{"compound": "Ge2TaSe4", "space_group": "P-3m1", "method": "r2SCAN+rVV10", "average volume per atom [Å³/atom]": 23}
{"compound": "orthorhombic In2Ce2La", "space_group": "Imm2, #44", "system": "uniaxial strain ε = -1.6% along [100]", "method": "DFT (PBEsol)", "average volume per atom [Å³/atom]": 29}
{"compound": "τ-AlMn", "space_group": "P4/mmm, #123", "system": "uniaxial strain ε = -1% along [100]", "method": "HSE06 hybrid DFT", "remark": "doubtful", "average volume per atom [Å³/atom]": 15}
{"compound": "L12 Rh3Ti", "method": "HSE06 hybrid DFT", "average volume per atom [Å³/atom]": 14, "experiment": "volume 13.96 Å³/atom (diffraction)"}